{"compound": "hexagonal Cr4GaSnN2", "space_group": "P-6m2, hexagonal", "method": "DFT-r2SCAN", "states at Fermi level with spin-orbit coupling [per eV per atom]": 0.23}
{"compound": "ordered Hf0.5Zr0.5O2", "space_group": "P21, monoclinic", "method": "DFT-HSE06", "calculated least direct gap [eV]": 5.85}
{"compound": "rhombohedral Nb2InC", "space_group": "R3m, rhombohedral", "method": "DFT-PBEsol", "resistivity at 300 K [μΩ cm]": 18.1}
{"compound": "orthorhombic La3RhAg", "space_group": "Pnma, orthorhombic", "method": "DFT-r2SCAN", "formation energy [eV per atom]": -0.47}
{"compound": "orthorhombic V2Ni5Ru", "space_group": "Pbam, orthorhombic", "method": "DFT-r2SCAN", "volume [Å³ per atom]": 11.3}
{"compound": "monoclinic ordered Y3GeTe0.5S1.5", "space_group": "C2/m, monoclinic", "method": "DFT-r2SCAN", "mean Bader charge (Y) [e]": 1.75, "mean Bader charge (Ge) [e]": -2.11, "mean Bader charge (Te) [e]": -1.44, "mean Bader charge (S) [e]": -1.61}
{"compound": "cubic MgYAuAg", "space_group": "F-43m, cubic", "method": "DFT-PBEsol", "calculated band gap [eV]": 0.00}
{"compound": "hexagonal Nd3CuSnSe7", "space_group": "P63, hexagonal", "method": "DFT-HSE06", "volume [Å³ per atom]": 25.6}
{"compound": "hexagonal Zr3RhIrAuZn3", "space_group": "P-6, hexagonal", "method": "DFT-r2SCAN", "states at the Fermi level per eV per atom of its element (Zr 4d)": 0.88, "states at the Fermi level per eV per atom of its element (Rh 4d)": 0.33, "states at the Fermi level per eV per atom of its element (Ir 5d)": 0.37, "states at the Fermi level per eV per atom of its element (Au 5d)": 0.053, "states at the Fermi level per eV per atom of its element (Zn 3d)": 0.009}
{"compound": "monoclinic SrPbLaTaO6", "space_group": "Cm, monoclinic", "method": "HSE06+BSE", "remark": "doubtful", "binding energy of the lowest direct exciton [eV]": 0.521, "energy of the lowest bright exciton [eV]": 4.107, "refractive index at 589 nm with excitons": 2.379}
{"compound": "orthorhombic LaCo2Ni3", "space_group": "Pmma, orthorhombic", "method": "DFT-r2SCAN", "shear modulus [GPa]": 59, "Young's modulus [GPa]": 152}
{"compound": "Rb2PtS2 (001) [Immm]/Cu2CdGeTe4 (110) [I-42m] stack", "method": "r2SCAN+rVV10", "work of separation [J/m²]": 0.686, "shortest distance across [Å]": 2.24, "interface dipole [eV]": -2.92}
{"compound": "hexagonal BaPd3Ga2", "space_group": "P6/mmm, hexagonal", "method": "DFT-PBEsol", "lowest optical phonon at the zone centre (negative if imaginary) [cm⁻¹]": 34.79, "resistivity from phonons at 300 K (in the basal plane) [μΩ cm]": 38.23, "resistivity from phonons at 300 K (along c) [μΩ cm]": 8.077, "electron-phonon coupling constant λ": 0.279, "electrons' mean free path at 300 K [nm]": 13.52}
{"compound": "BeHg2Te3", "space_group": "P3m1", "method": "rev-vdW-DF2", "calculated band gap [eV]": 0.00}
{"compound": "rock-salt AlN", "system": "Al_i", "method": "DD-RSH-CAM", "remark": "further charges may be stable", "transition level above valence band (+3/+2) [eV]": 3.39, "transition level below conduction band (+3/+2) [eV]": 3.39, "transition level above valence band (+2/+1) [eV]": 4.27, "transition level below conduction band (+2/+1) [eV]": 2.51, "transition level above valence band (+1/-1) [eV]": 5.42, "transition level below conduction band (+1/-1) [eV]": 1.36}
{"compound": "HfTaCu2Si4", "space_group": "P4mm", "method": "DFT-r2SCAN", "reflectance (450 nm) [%]": 50, "reflectance (550 nm) [%]": 54, "reflectance (633 nm) [%]": 60, "reflectance (650 nm) [%]": 60}
{"compound": "rh-In2O3", "system": "light: lamp, lifetime: 1, gap: HSE06, bands: semilocal", "method": "a photovoltaic cell's simulation (drift-diffusion, with HSE06's gap and AMSET on r2SCAN's bands)", "cell efficiency under the lamp [%]": 0.475, "open-circuit voltage under the lamp [V]": 1.48, "short-circuit current per watt under the lamp [mA/W]": 5, "fill factor under the lamp [%]": 61}
{"compound": "monoclinic In2GaI8", "space_group": "C2/m, monoclinic", "method": "r2SCAN+rVV10 shifted to the HSE06 gap", "refractive index at 589 nm (along b)": 2.37, "refractive index at 589 nm (at 27° from c)": 2.45, "refractive index at 589 nm (at 26° from a)": 2.84}
{"compound": "monoclinic SnBiAs", "space_group": "C2/m, monoclinic", "method": "r2SCAN+rVV10", "field gradient Vzz (As) [×10²¹ V/m²]": 3.91, "field gradient's asymmetry (As)": 0.55, "quadrupole coupling size (As) [MHz]": 29.4, "highest NQR line (As) [MHz]": 15.4}
{"compound": "monoclinic Y3Ni2Sn4", "space_group": "C2/m, monoclinic", "method": "DFT-r2SCAN", "unscreened plasma energy of free electrons [eV]": 3.00, "least unscreened plasma energy over polarisations [eV]": 1.98, "lowest plasmon [eV]": 14.11, "sunlight absorbed by an opaque piece [%]": 50, "daylight through a 10 nm film [%]": 27, "width of hyperbolic range [eV]": 0.00}
{"compound": "MoAlGe", "space_group": "P3212", "method": "DFT-r2SCAN", "net magnetic moment [μB per atom]": 0.00}
{"compound": "monoclinic Ba2CaSnS4", "space_group": "P2/m, monoclinic", "method": "r2SCAN with spin–orbit coupling", "undoped Seebeck coefficient with scattering by density of states (900 K) [μV/K]": -637}
{"compound": "monoclinic V2MoO8", "space_group": "C2/m, monoclinic", "system": "pressurized to 4 GPa", "method": "DFT-PBEsol", "density of states within about 0.4 eV of the Fermi level [states/eV per atom]": 0.155}
{"compound": "Ca3Ga3TaSi2O14", "space_group": "P321", "method": "r2SCAN+D4", "elastic constant C33 [GPa]": 234, "elastic constant C44 [GPa]": 35.1, "elastic constant C66 [GPa]": 41.7, "expt.": "C33 218.3 GPa (4.2 K, ultrasonic pulse-echo), C44 41.7 GPa (296 K, at constant electric field), C66 38.3 GPa (4.2 K, ultrasonic pulse-echo)"}
{"compound": "tetragonal Sr2PtTiO6", "space_group": "I4/m, tetragonal", "method": "DFT-r2SCAN", "density [g/cm³]": 7.06}
{"compound": "MnInTeO6", "space_group": "Pc", "method": "r2SCAN+U", "net magnetic moment [μB per atom]": 0.00}
{"compound": "CdIn2S4", "space_group": "Fd-3m", "method": "DFT-r2SCAN", "nearest neighbours (Cd–S) [Å]": 2.54, "nearest neighbours (In–S) [Å]": 2.63}
{"compound": "burpalite (Na2CaZrSi2O7F2)", "system": "La_Ca, growth conditions giving the lowest defect formation energy", "method": "r2SCAN with HSE06 band edges", "remark": "further charges may be stable", "formation energy with Fermi level at valence band top (charge +1) [eV]": -4.30, "formation energy with Fermi level at valence band top (charge 0) [eV]": 0.91}
{"compound": "monoclinic ordered ZrSe0.5S1.5", "space_group": "C2/m, monoclinic", "system": "N_Se", "method": "DFT-HSE06", "transition level above valence band (0/-1) [eV]": 0.01, "transition level below conduction band (0/-1) [eV]": 1.33}
{"compound": "Chevrel-phase Mo3S4", "system": "at T = 300 K", "method": "DFT-r2SCAN", "cubic forces at classical thermal displacements percent of harmonic": 17, "four phonon percent of heat carrying phonons scattering": 2, "tunnelling percent of conductivity": 2}
{"compound": "rhombohedral ordered Cd0.5Zn0.5Se", "space_group": "R3m, rhombohedral", "method": "HSE06 with spin–orbit coupling", "undoped conductivity over relaxation time (a, 900 K) [×10¹⁸ per Ω m s]": 0.00022, "undoped conductivity over relaxation time (c, 900 K) [×10¹⁸ per Ω m s]": 0.00019}
{"compound": "trigonal BaBi2O6", "space_group": "P-31m, trigonal", "method": "DFT-r2SCAN", "rms displacement along one axis at 0 K (Ba) [Å]": 0.040, "rms displacement along one axis at 0 K (Bi) [Å]": 0.030, "rms displacement along one axis at 0 K (O) [Å]": 0.061}